{"formula": "LaCo₂Al", "sg": "P6₃/mmc", "xc": "r2SCAN", "formation enthalpy [eV per atom]": -0.22}
{"formula": "CuGa₃As₂Te₂", "sg": "P-4m2", "xc": "r²SCAN+rVV10", "ΔE_hull [meV atom⁻¹]": 16, "crystal binding energy relative to isolated atoms [eV per atom]": 3.41, "ρ_calc [g/cm3]": 5.71, "spin-orbit-corrected formation energy per atom [eV per atom]": -0.360}
{"formula": "ordered BeTe₀.₇₅Se₀.₂₅", "sg": "P-4m2", "case": "interstitial H atom, growth conditions most conducive to defect formation", "xc": "r²SCAN with HSE06 band edges", "charge-state +1 formation energy (E_F at the VB maximum) [eV]": 1.33, "charge-state 0 formation energy (E_F at the VB maximum) [eV]": 2.61, "charge-state -1 formation energy (E_F at the VB maximum) [eV]": 3.21}
{"formula": "BaCu₂SnSeS₃", "sg": "P1", "xc": "r²SCAN and r²SCAN+rVV10", "clamped-ion dielectric permittivity ε(∞)": 7.03, "ε_ion": 3.66, "refractive index (RI)": 2.65, "linear birefringence": 0.549, "R (below E_g)": 0.205, "electronic part of the polarisability (α_el) [Å³ per formula unit]": 30.9}
{"formula": "BaN₄", "sg": "P-1", "xc": "r2SCAN", "Re ε_r at 633 nm wavelength": -3.2, "imaginary permittivity ε″ at 633 nm": 3.5}
{"formula": "amorphous As27Se73", "xc": "r²SCAN+rVV10", "remark": "a learned potential made the glass", "harmonic c_V at 500 K [J g⁻¹ K⁻¹]": 0.315, "harmonic c_V at 600 K [J g⁻¹ K⁻¹]": 0.316}
{"formula": "strontium yttrium oxide", "sg": "Fd-3m", "case": "Y-site Mg", "xc": "r²SCAN with HSE06 band edges", "full width at half maximum of the emission band at 300 K for electron capture at charge 0 [eV]": 0.68}
{"formula": "CoCuO₄", "sg": "I4₁md", "case": "under an applied pressure of 4 GPa", "xc": "HSE06", "magnetization M [μ_B/atom]": 0.33}
{"formula": "amorphous Ga₂₉Ge₁₃Se₅₈", "xc": "r²SCAN+rVV10", "remark": "a learned potential made the glass", "harmonic c_V at 100 K [J g⁻¹ K⁻¹]": 0.224, "harmonic c_V at 150 K [J g⁻¹ K⁻¹]": 0.271, "harmonic c_V at 200 K [J g⁻¹ K⁻¹]": 0.294, "harmonic c_V at 250 K [J g⁻¹ K⁻¹]": 0.306, "harmonic c_V at 300 K [J g⁻¹ K⁻¹]": 0.313, "harmonic c_V at 400 K [J g⁻¹ K⁻¹]": 0.320}
{"formula": "gallium vanadate", "sg": "I-4", "xc": "r2SCAN", "atomic volume [Å³ per atom]": 19.4}
{"formula": "Ag₃Zn₄", "sg": "Immm", "xc": "r2SCAN", "Ag 4d PDOS at E_F (states/eV/Ag atom)": 0.033, "Zn 3d PDOS at E_F (states/eV/Zn atom)": 0.004}
{"formula": "TaSbO₅", "sg": "Cc", "case": "temperature: 300", "xc": "HSE06", "HSE06 κ_ph(300 K) along the crystallographic c axis from the Peierls–Boltzmann equation [W/(m·K)]": 17.92}
{"formula": "ScMgZr₆", "sg": "Amm2", "xc": "r2SCAN", "modulus of rigidity [GPa]": 39.3, "modulus of elasticity in tension [GPa]": 102, "Poisson's ratio σ": 0.29, "ρ_calc [g/cm3]": 5.49, "bulk modulus [GPa]": 82.2, "A_U": 0.06}
{"formula": "cubic BaZrO3", "sg": "Pm-3m", "case": "Zr vacancy", "xc": "HSE06", "trap level E_t − E_v (4-/0) [eV]": 1.44, "trap depth E_c − E_t (4-/0) [eV]": 3.25}
{"formula": "Mg₂GaSbO₆", "sg": "R3", "case": "(2-1-16) facet", "xc": "r2SCAN", "γ_surf [J m-2]": 1.63}
{"formula": "Fe2CoGe", "sg": "F-43m", "xc": "r2SCAN", "interband imaginary permittivity ε″ at 0.5 eV": 12, "interband imaginary permittivity ε″ at 0.75 eV": 3.6, "interband imaginary permittivity ε″ at 1 eV": 6.6, "interband imaginary permittivity ε″ at 1.25 eV": 15, "interband imaginary permittivity ε″ at 1.5 eV": 24, "interband imaginary permittivity ε″ at 2 eV": 24}
{"formula": "Nb₂O(PO₄)₂", "sg": "Cmce", "xc": "r2SCAN", "formation enthalpy [eV per atom]": -2.57}
{"formula": "RbY(SO₄)₂", "sg": "P2/c", "xc": "r2SCAN", "rubidium 4p occupation number per atom": 6.0, "DOS-weighted average of E − E_VBM over occupied Rb 4p states [eV]": -7.76, "yttrium 4d occupation number per atom": 1.1, "DOS-weighted average of E − E_VBM over occupied Y 4d states [eV]": -3.82, "sulfur 3p occupation number per atom": 1.2, "DOS-weighted average of E − E_VBM over occupied S 3p states [eV]": -5.93}
{"formula": "ReCoB", "sg": "Pnma", "xc": "r2SCAN", "Fermi-level DOS including spin-orbit effects [per eV per atom]": 0.62}
{"formula": "CePt₃B", "sg": "P4mm", "xc": "r2SCAN", "bulk modulus [GPa]": 177, "experiment": "bulk modulus = 155 GPa (synchrotron powder XRD in a diamond anvil cell with He)"}
{"formula": "YPuAs₂", "sg": "R-3m", "xc": "r2SCAN", "Y 4d PDOS at E_F (states/eV/Y atom)": 0.079, "Pu 6d PDOS at E_F (states/eV/Pu atom)": 0.077, "Pu 5f PDOS at E_F (states/eV/Pu atom)": 0.092, "As 4s PDOS at E_F (states/eV/As atom)": 0.00, "As 4p PDOS at E_F (states/eV/As atom)": 0.046}
{"formula": "Ca₂AlNbO₆", "sg": "Fm-3m", "xc": "r²SCAN+D3(BJ)-ATM", "electron effective mass m* [m0]": 0.86}
{"formula": "TaV₄Ru₅", "sg": "P4/mmm", "xc": "r2SCAN", "volume magnetization μ_0M [T]": 0.13, "electron spin polarisation at ε_F [%]": 49}
{"formula": "KCuS", "sg": "Pnma", "xc": "r²SCAN+rVV10", "K root mean square displacement (1D RMSD) at 0 K [Å]": 0.070, "Cu root mean square displacement (1D RMSD) at 0 K [Å]": 0.057, "S root mean square displacement (1D RMSD) at 0 K [Å]": 0.063}